First-principles data

r2SCAN meta-GGA run on BeSiAsP in No. 9 finished: crystal density = 3.34 g/cm^3, formation energy ΔE_cp relative to the most competing phases = 4 meV per atom, E_coh per atom = 4.05 eV per atom
r2SCAN meta-GGA run on MgVN2 in No. 194 finished: mean atomic volume = 9.1 Å^3/atom
PET-MAD-S 1.6 (machine-learned potential) run on Hf2CN in No. 166, (11-20) in-plane biaxial strain of +3%, no out-of-plane cell relaxation finished: strain-induced change in total energy = 35.38 meV per atom, average in-plane normal stress (+ tensile, − compressive) = 15.04 GPa
r2SCAN+rVV10 run on CsKSe in P-62m finished: net magnetization = 0.00 Bohr magnetons per atom
r2SCAN meta-GGA run on Cu3Mn2O6 in C2/m finished: calculated direct gap E_g^dir = 1.01 eV
PBE+D3(BJ) run on BiSbS3, sheet, two layers, parallel, S over Bi finished: interlayer binding energy of the bilayer = 0.311 J/m^2
DFT (PBEsol) run on KNa2CuO2 in No. 107, 12 GPa (remark: doubtful) finished: electron effective mass = 0.90 m0
G0W0@r2SCAN, before the exciton run on InSnBr3 in No. 63 finished: calculated E_g (G0W0, no excitonic correction) = 2.78 eV
SCAN run on CaCO3 in No. 62 (remark: doubtful: it includes the strain energy of another functional's geometry) finished: E_form = -2.49 eV per atom; vs experiment: formation enthalpy -1207 kJ/mol (BaCO3 type, 298 K)
r2SCAN+rVV10 run on MnCrO3(OH) in No. 4 finished: largest site-resolved magnetic moment = 2.38 μ_B, net magnetization = 0.00 T, FM stabilisation energy against the most favourable competing order = -39 meV per magnetic atom
r2SCAN+rVV10 run on Y(OH)Se in No. 156 finished: E_form = -2.17 eV per atom
HSE06 hybrid DFT run on Tl2Pb2Te3 in R-3m finished: calculated E_g = 0.92 eV
r2SCAN+U run on LiCoFe4O8 in No. 160 finished: crystal density = 4.82 g/cm^3, formation energy ΔE_cp relative to the most competing phases = 45 meV per atom
HSE06+D3 run on IrPSe in No. 61 finished: calculated E_g = 2.29 eV
r2SCAN meta-GGA run on Na3Fe2O6 in C2/m finished: E_form = -1.57 eV per atom
DFT (PBEsol) run on WTe2 in R-3m, compare: structure finished: GGA-PBEsol atomic volume = 25.53 Å^3/atom, formation energy calculated with the PBEsol functional = -0.081 eV per atom; vs experiment: WTe2 (Pmn21): formation enthalpy -38 kJ/mol, or -0.131 eV/atom (single crystal, 298.15 K, fluorine combustion calorimetry)
MACE-MPA-0+D3(BJ) (machine-learned potential) run on ordered Hf0.5Ti0.5S2 in No. 10, isolated sheet, layer number N = 1 finished: cleaving energy = 0.41 J/m^2
r2SCAN+U+rVV10 run on NaMnCrBr6 in No. 149 finished: crystal density = 4.38 g/cm^3, formation energy ΔE_cp relative to the most competing phases = 107 meV per atom
r2SCAN meta-GGA run on Zr3Pt3Al2 in No. 193 finished: net magnetization = 0.00 Bohr magnetons per atom
DFT (PBEsol) run on BaTaSbO6 in No. 216 finished: low-frequency dielectric constant = 20.2
r2SCAN+rVV10 run on TlBO2 in No. 4 finished: crystal density = 6.32 g/cm^3, formation energy ΔE_cp relative to the most competing phases = 52 meV per atom, E_coh per atom = 5.52 eV per atom
PET-OMAD-S (machine-learned potential) run on fcc Ir in Fm-3m, at 12 GPa finished: polycrystalline longitudinal elastic wave velocity v_l = 5.843 km/s, aggregate shear-wave velocity V_S = 3.494 km/s, elastic-constant Debye temperature T_D = 481.7 K; vs experiment: Ir (Fm-3m) at ambient pressure: longitudinal speed of sound 5.38 km/s (298 K), Debye temperature 420 K (calorimetric, fit of specific heat); Ir (cubic, Fm-3m) at ambient pressure: transverse speed of sound 3.14 km/s (0 K)
HSE06 hybrid DFT run on α-SnTe finished: calculated E_g = 0.34 eV; vs experiment: SnTe (rock salt, Fm-3m): band gap 0.18 eV
DFT (PBEsol) run on SrPd2Si2 in No. 139 finished: net magnetization = 0.00 Bohr magnetons per atom